Computed values

1. KGa2Al3SnP6 (P3m1), temperature: 300: Boltzmann equation in PET-MAD, on a structure that the potential relaxed and DFT didn't off-diagonal share of the lattice thermal conductivity at 300 K in an MLIP-based BTE calculation 0.76 %, four-phonon scattering rate normalized to the total rate for heat-carrying phonons at 300 K (BTE with MLP force constants) 8.8 %, thermal-conductivity-weighted median phonon mean free path at 300 K from the BTE with a machine-learning interatomic potential 45.0 nm, MLIP lattice thermal conductivity in the a direction at 300 K from the phonon BTE 19.65 W/m·K, lattice contribution to the thermal conductivity along b at 300 K (Boltzmann transport, ML interatomic potential) 19.65 W/m·K, lattice thermal conductivity along the c axis at 300 K (BTE, MLIP) 2.75 W/m·K
2. intermetallic Nb2PdAu (P4/mmm): r2SCAN L* value 81, CIELAB a* 4, yellowness (b*) 10, CIELAB chroma C* 11
3. Ca2BiO2(AsO4) (Cmc21), holes: HSE06+SOC (remark: The holes are so heavy that they may hop rather than move in bands, which the calculation assumes) absolute Seebeck coefficient S(T = 900 K) at doping level N = 1e+18 cm⁻³ 798 μV/K, absolute Seebeck coefficient S(T = 900 K) at doping level N = 1e+19 cm⁻³ 600 μV/K, absolute Seebeck coefficient S(T = 900 K) at doping level N = 1e+20 cm⁻³ 400 μV/K, absolute Seebeck coefficient S(T = 900 K) at doping level N = 1e+21 cm⁻³ 195 μV/K
4. Re3SnS4Te4 (R3m): LDA (remark: doubtful: it includes the strain energy of another functional's geometry) formation enthalpy -0.36 eV per atom
5. ordered CdSe0.25S0.75 (Pmn21), vacant cadmium site, Wyckoff site 2a, x = 0, y = 0.16, z = 0: r2SCAN+rVV10 with HSE06 band edges (remark: further charges may be stable) ZPL (e⁻ capture at q = -1) 0.96 eV, Franck–Condon relaxation energy on electron trapping by the -1 charge state 0.48 eV, ⟨ħω⟩ (e⁻ capture, initial q = -1) 16 meV, lower-bound Huang-Rhys factor for capture of an electron by the defect with charge -1 29.8, classical CC-diagram barrier to nonradiative electron trapping by a defect of charge -1 0.12 eV, luminescence peak if a centre of charge -1 captures an electron radiatively 0.49 eV
6. NbWSbP (Imm2), on the lattice of NbWAsP: PBEsol electron-phonon coupling strength λ 0.330, electronic mean free path at T = 300 K 8.709 nm
7. intermetallic BaCa4Au4 (P42/n): r2SCAN DOS(EF) 0.73 per eV per atom
8. intermetallic Ce3Pd3Bi4 (I-43d): optB86b-vdW lattice parameter a 9.976 Å [experimental value: a = 10.058 Å (cubic Y3Sb4Au3 type, XRD)]
9. C15H16N4O (P-1): r2SCAN+rVV10 electron density-of-states effective mass 6.9 m0, conduction band effective density of states Nc at 300 K 4.6e+20 cm⁻³, energy difference between the first and second conduction bands 0.09 eV, mh* 7.3 m0, hole density-of-states effective mass 7.9 m0, valence-band effective DOS at 300 K 5.6e+20 cm⁻³
10. Cs3LaTe2O9 (P63/mmc): r2SCAN lanthanum electric field gradient (Vzz) 8.34 ×10²¹ V/m², La-site field-gradient asymmetry parameter 0.00, magnitude of the La quadrupole coupling constant 41.6 MHz, maximum lanthanum nuclear quadrupole resonance (NQR) frequency 8.91 MHz, tellurium electric field gradient (Vzz) 1.85 ×10²¹ V/m², Te-site field-gradient asymmetry parameter 0.00
11. BaMg2OsH8 (barium magnesium osmium hydride) (P42/mmc): HSE06 computed Eg (direct) 3.49 eV, computed band-gap energy (incl. SOC) 3.23 eV, computed direct gap Eg,dir with spin-orbit coupling included 3.27 eV
12. ordered HfPtS1.5Se2.5 (P3m1): r2SCAN+D3(BJ) computed direct gap Eg,dir 1.201 eV